We ran r2SCANh, of the electrons alone, at long wavelengths on Ti2ZrZn3N6 (Cc) and found that its Δn is 0.132 and its refr. index is 2.601.
We ran r2SCANh, of the electrons alone, at long wavelengths on bismuth pyrotitanate (Bi2Ti2O7) (Cc) and found that its Δn is 0.039 and its refr. index is 2.427.
When w-BN (P63mc) is calculated with r2SCAN, of the electrons alone, at long wavelengths, the Δn is 0.037 and the refr. index is 2.112. Measurements on BN (hexagonal layered (hBN), P63/mmc) find a size of the birefringence of 0.9 (single crystal, at 250 nm, optically negative, imaging spectroscopic ellipsometry). Measurements on BN (phase not stated) find a refractive index of 2.1.
When ordered In0.5Al0.5N (Pna21) is calculated with r2SCAN, of the electrons alone, at long wavelengths, the Δn is 0.067 and the refr. index is 2.343.